Computed values

| crystal | symmetry | case | expt. | functional | result |
|---|---|---|---|---|---|
| LiMnSb | P4/nmm | - | - | r2SCAN+rVV10 | calculated density 5.24 g/cc; energy relative to the most stable decomposition products 119 meV atom⁻¹; crystal binding energy relative to isolated atoms 3.01 eV per atom; Fermi-level density of states 0.18 per eV per atom |
| alpha-Ta | - | - | density 16600 kg/m³ (at STP), cohesive energy 8.11 eV per atom (with the zero-point energy taken out) | PBE | calculated density 16.43 g/cc; energy relative to the most stable decomposition products -1 meV atom⁻¹; crystal binding energy relative to isolated atoms 8.13 eV per atom; Fermi-level density of states 1.32 per eV per atom |
| Zr5HgSb3 | P63/mcm | - | - | r²SCAN | calculated density 8.64 g/cc; energy relative to the most stable decomposition products -55 meV atom⁻¹; crystal binding energy relative to isolated atoms 4.81 eV per atom; Fermi-level density of states 0.44 per eV per atom |
| NbVO5 | P21/m | - | - | r2SCAN+D4 | calculated density 4.09 g/cc |
| K2BiTaO6 | Fm-3m | - | - | r2SCAN+rVV10 | calculated density 7.00 g/cc; crystal binding energy relative to isolated atoms 5.12 eV per atom |
| FeVF6 | P4/mmm | - | - | r2SCAN+U | calculated density 3.18 g/cc; energy relative to the most stable decomposition products 17 meV atom⁻¹ |
| Mg4Cu3As4 | P-42m | - | - | r²SCAN | calculated density 5.12 g/cc; crystal binding energy relative to isolated atoms 3.19 eV per atom; Fermi-level density of states 0.36 per eV per atom |
| BaIBr | Pnma | - | BaIBr (Pnma): density 5.2 g/cm³ (single crystal, Eu-doped) | r2SCAN+rVV10 | calculated density 5.16 g/cc; energy relative to the most stable decomposition products -46 meV atom⁻¹; crystal binding energy relative to isolated atoms 4.09 eV per atom |
| Li3ScF6 | R3 | nonmagnetic calculation | - | r²SCAN | calculated density 2.91 g/cc; crystal binding energy relative to isolated atoms 4.99 eV per atom |
| Co2O3 | R-3c | - | Co2O3 (phase not stated): density 5.18 g/cm³ (288 to 298 K) | r2SCAN+U | calculated density 6.49 g/cc; energy relative to the most stable decomposition products 44 meV atom⁻¹ |
| high-temperature monoclinic BiPO4 | - | - | density 6.323 g/cm³ | r2SCAN+rVV10 | calculated density 6.34 g/cc; energy relative to the most stable decomposition products 10 meV atom⁻¹; crystal binding energy relative to isolated atoms 5.06 eV per atom |
| BaPd3Pb2 | Pmmn | - | - | r²SCAN | calculated density 10.03 g/cc; energy relative to the most stable decomposition products 23 meV atom⁻¹; crystal binding energy relative to isolated atoms 3.81 eV per atom; Fermi-level density of states 0.35 per eV per atom |
| NaTiV2O6 | C2/m | - | - | r2SCAN+U | calculated density 3.96 g/cc; energy relative to the most stable decomposition products 34 meV atom⁻¹ |
| Cr2SeS2 | Immm | - | - | r2SCAN+rVV10 | calculated density 4.38 g/cc; crystal binding energy relative to isolated atoms 4.16 eV per atom |
| ScVW2B6 | Amm2 | - | - | r²SCAN | calculated density 9.37 g/cc; crystal binding energy relative to isolated atoms 6.84 eV per atom; Fermi-level density of states 0.26 per eV per atom |
| Cu2HgS2 | C2 | nonmagnetic calculation | - | r²SCAN | calculated density 6.60 g/cc; crystal binding energy relative to isolated atoms 3.03 eV per atom |
| Pb2WO5 | P4mm | - | - | r2SCAN+rVV10 | calculated density 8.06 g/cc; crystal binding energy relative to isolated atoms 5.42 eV per atom |
| Tl2BeF4 | P3 | - | - | vdW-DF-cx | calculated density 6.56 g/cc; energy relative to the most stable decomposition products 44 meV atom⁻¹ |
| LiCoRhO4 | Imma | - | - | r²SCAN | calculated density 5.56 g/cc; energy relative to the most stable decomposition products 40 meV atom⁻¹; crystal binding energy relative to isolated atoms 4.67 eV per atom; Fermi-level density of states 0.59 per eV per atom |
| LiMnF4 | P1 | - | - | r2SCAN+U | calculated density 2.58 g/cc; energy relative to the most stable decomposition products 114 meV atom⁻¹ |
| Rb2AgFeCl6 | C2/m | - | - | r2SCAN+rVV10 | calculated density 3.57 g/cc; energy relative to the most stable decomposition products -25 meV atom⁻¹; crystal binding energy relative to isolated atoms 3.35 eV per atom |
| PtTe | R-3m | - | - | r2SCAN+rVV10 | calculated density 11.69 g/cc; energy relative to the most stable decomposition products -8 meV atom⁻¹; crystal binding energy relative to isolated atoms 4.68 eV per atom; Fermi-level density of states 0.44 per eV per atom |
| LiSO3F | C2/m | - | - | r2SCAN+rVV10 | calculated density 2.41 g/cc; energy relative to the most stable decomposition products -33 meV atom⁻¹; crystal binding energy relative to isolated atoms 4.31 eV per atom |
| CuBSeS | Cc | - | - | r²SCAN | calculated density 4.99 g/cc; energy relative to the most stable decomposition products 35 meV atom⁻¹; crystal binding energy relative to isolated atoms 4.20 eV per atom |